Computed values

C16 Zr2Ni (space group I4/mcm) by vdW-DF-cx => lowest optical phonon at the zone centre (negative if imaginary) 125.6 cm⁻¹
MnCoGe (space group P63/mmc), -1.5% uniaxial strain along [11-20] by r2SCAN => density of states within about 0.2 eV of the Fermi level 0.392 states/eV per atom, spin polarisation near the Fermi level -2.59 %, largest spin moment on one atom 3.653 μB [experimental value: MnCoGe (hexagonal Ni2In-type, P63/mmc): ordered moment 2.4 μB (for Mn, NMR)]
GeSb2Te4(0001)/K3P(0001) by r²SCAN+rVV10 => work of separation 0.47 J/m², shortest distance across 3.41 Å, interface dipole 2.15 eV
monoclinic gallium telluride Ga2Te3 (space group No. 9), Zn_{Ga} center, Wyckoff position 4a (0, 0.09, 0) by r²SCAN+rVV10 with HSE06 band edges => transition level above valence band (0/-1) 0.03 eV, transition level below conduction band (0/-1) 1.32 eV
rhombohedral thallium indium sulfide TlInS2 (space group No. 166) by r2SCAN => isochoric specific heat at 298 K 0.247 J/(g K)
monoclinic magnesium zinc sulfide MgZnS2 (space group No. 8) by r2SCAN => elastic constant (C11) 119 GPa, elastic constant (C12) 37.6 GPa, elastic constant (C13) 49.3 GPa, elastic constant (C22) 113 GPa, elastic constant (C23) 52.4 GPa, elastic constant (C33) 104 GPa
orthorhombic SrLa2GeN4 (space group No. 63) by r2SCAN => elastic constant (C44) 41.0 GPa, elastic constant (C55) 61.4 GPa, elastic constant (C66) 28.8 GPa
rhombohedral scandium indium sulfide ScIn3S6 (space group No. 146) by r2SCAN (remark: signs depend on the cell's orientation) => piezoelectric strain coefficient (d11) -1.6 pC/N, piezoelectric strain coefficient (d14) 4.1 pC/N, piezoelectric strain coefficient (d15) 1.6 pC/N, piezoelectric strain coefficient (d22) 0.6 pC/N, piezoelectric strain coefficient (d31) 1.1 pC/N, piezoelectric strain coefficient (d33) -1.4 pC/N
rhombohedral lead zirconium nitride PbZrN2 (space group No. 166) by HISS (remark: without LO-TO splitting) => highest zone-center phonon frequency 593 cm⁻¹
orthorhombic calcium rhodium phosphide Ca2Rh3P3 (space group No. 59) by r2SCAN => elastic constant (C11) 186 GPa, elastic constant (C12) 86.9 GPa, elastic constant (C13) 83.5 GPa, elastic constant (C22) 233 GPa, elastic constant (C23) 110 GPa, elastic constant (C33) 248 GPa
cubic Hf3N4 (space group I-43d) by r2SCAN => largest Pockels coefficient 1.05 pm/V, largest n3r 33.6 pm/V, largest n3r over the permittivity along the field 0.82 pm/V, refractive index 3.177
rhombohedral Nb-Rh compound Nb7Rh (space group No. 166) by r2SCAN => plasma frequency 5.71 eV, rms Fermi velocity 5.46 ×10⁵ m/s, resistivity times mean free path 8.94 ×10⁻¹⁶ Ω m², lowest plasma frequency 5.62 eV, highest plasma frequency 5.76 eV, resistivity times mean free path along best axis 8.88 ×10⁻¹⁶ Ω m²
orthorhombic indium iridium oxide InIr2O6 (space group No. 65) by SCAN => formation energy -1.1 eV per atom
RbAlF4(001)/BeS(110) by r²SCAN+rVV10 => work of separation 0.15 J/m², shortest distance across 3.42 Å, interface dipole -0.51 eV
rhombohedral magnesium platinum oxide MgPtO3 (space group No. 161), (01-12) facet by r2SCAN (remark: may be polar) => surface energy 1.7 J/m²
CaYbAsCl (space group R3m) by HSE06 => calculated band gap 1.3 eV
Ca2CoWO6 (space group P21/c) by r²SCAN+U => specific heat at 300 K 0.476 J/(g K)
junction between InAs and In0.8125Ga0.1875As0.5P0.5, (001) orientation, at the in-plane lattice constant of In0.81Al0.19As by HSE06 with spin–orbit coupling => electron barrier from the first layer into the second 0.273 eV, hole barrier from the first layer into the second 0.170 eV, calculated first layer's gap 0.313 eV, calculated second layer's gap 0.757 eV
YbZn2As2 (space group P-3m1) by r2SCAN => permittivity at 633 nm (ε1) 12, permittivity at 633 nm (ε2) 4.4
LiAlCl4 (space group P21/c) by r2SCAN => electronic permittivity 2.50, ionic permittivity 2.96, refractive index 1.58, birefringence 0.036, reflectance below the gap 0.051, electronic polarisability 11.8 Å³ per formula unit
chalcopyrite ZnGeN2, T/K = 300 by r2SCAN => lattice thermal conductivity within one 100 nm grain (a) 19 W/(m K), lattice thermal conductivity within one 100 nm grain (b) 19 W/(m K), lattice thermal conductivity within one 100 nm grain (c) 20 W/(m K)
monoclinic mercury thallium sulfide Hg3Tl4S2 (space group No. 12) by r²SCAN+rVV10 => interband ε2 (0.5 eV) 1.1, interband ε2 (0.75 eV) 1.7, interband ε2 (1 eV) 5.5, interband ε2 (1.25 eV) 8.9, interband ε2 (1.5 eV) 14, interband ε2 (2 eV) 17
orthorhombic neodymium gold oxide Nd3AuO (space group No. 63) by r2SCAN => shear modulus 32 GPa, Young's modulus 83 GPa
Ta36AuSi17C18 (space group R3m), (10-11) surface by r2SCAN => surface energy 2.3 J/m²